[r²SCAN] YGe in Pnma, #62: volume per atom = 22.7 Å^3/atom
[PBEsol] CrPt5 in P4/mmm, #123: volume per atom = 14.4 Å^3/atom
[r²SCAN+SOC] Ir3PtRh4 in R-3m, #166: volume per atom = 14.1 Å^3/atom
[MACE-MPA-0 (machine-learned potential)] TiNb4 in R-3m, #166: volume per atom = 18.1 Å^3/atom
[PBEsol] Mn6Mo2W in Fmmm, #69: volume per atom = 12.4 Å^3/atom
[r²SCAN+rVV10] HgBe3Te4 in I-42m, #121: volume per atom = 25.1 Å^3/atom
[r²SCAN] PdIn3 in Pnma, #62: volume per atom = 21.6 Å^3/atom
[MS1] Nb2MoAl in P4/mmm, #123: volume per atom = 16.7 Å^3/atom
[r²SCAN+rVV10] CsPb2AlCl8 in P-1: volume per atom = 28.6 Å^3/atom
[PET-MAD-S 1.6 (machine-learned potential)] MgIr2Ga2 in P4/mbm, #127: volume per atom = 15.0 Å^3/atom
[optB86b-vdW] tin thiohypodiphosphate in Pc, #7: volume per atom = 22.8 Å^3/atom [measured: volume = 22.86 Å³/atom (diffraction)]
[r²SCAN] V2WCo in P4/mmm, #123: volume per atom = 13.3 Å^3/atom
[PET-OMat-S (machine-learned potential)] Fe3PtMn4 in Pmmm, #47: volume per atom = 11.6 Å^3/atom
[r²SCAN] Mg2AgAl in P63/mmc: volume per atom = 19.2 Å^3/atom
[r²SCAN+rVV10] Al2Sn2O5 in P21/c, #14: volume per atom = 13.0 Å^3/atom
[r²SCAN] pentaborane in I4mm, #107: volume per atom = 10.1 Å^3/atom [measured: volume = 9.85 Å³/atom (diffraction)]